Table 6. Ionization energy of some elements
Element	IE (eV)
potassium (K)	4.34
calcium (Ca)	6.11
scandium (Sc)	6.56
titanium (Ti)	6.83
vanadium (V)	6.75
chromium (Cr)	6.77
manganese (Mn)	7.43
iron (Fe)	7.90
cobalt (Co)	7.88
nickel (Ni)	7.64